Calculated properties

[r2SCAN+rVV10] orthorhombic cesium triiodide [Pnma]: bulk modulus = 11 GPa; vs measured: bulk modulus = 5.6 GPa (high-pressure X-ray diffraction)
[r2SCAN] SrIr4B4 [P42/n]: bulk modulus = 229 GPa
[r2SCAN] tetragonal Hf3TiRu2 [P4/mmm]: bulk modulus = 156 GPa
[r2SCAN] monoclinic La2CoRu [P2_1/m]: bulk modulus = 45 GPa
[AFQMC, under hydrostatic pressure] diamond cubic Si [Fd-3m], on the r2SCAN structure (remark: in a supercell of 8 atoms, carried to the infinite crystal by the RPA): bulk modulus = 101 GPa; vs measured: bulk modulus = 98 GPa (isothermal)
[r2SCAN] hexagonal Sc4AuC3 [P6_3/mmc]: bulk modulus = 121 GPa
[r2SCAN] orthorhombic La3Ag2Zn2 [Immm]: bulk modulus = 47 GPa
[HSE06] monoclinic Cs2AuAlH6 [Cm]: bulk modulus = 7 GPa
[rVV10] triclinic arsenic sulfoiodide [P-1]: bulk modulus = 16 GPa
[PBEsol] trigonal BaSrSc4O8 [P-31m]: bulk modulus = 86 GPa
[r2SCAN] SrYIr4 [F-43m]: bulk modulus = 186 GPa
[r2SCAN] orthorhombic Mn5Fe3 [Cmmm]: bulk modulus = 120 GPa
[r2SCAN] tetragonal Mg6AgAl [I4/mmm]: bulk modulus = 47 GPa
[r2SCAN] triclinic Zr2NiAl [P-1]: bulk modulus = 124 GPa
[r2SCAN] hexagonal Hf3Zr3GaBi2 [P-62m]: bulk modulus = 112 GPa
[HSE06+D3] CsSCN [Pnma]: bulk modulus = 15 GPa; vs measured: bulk modulus = 13.2 GPa (adiabatic)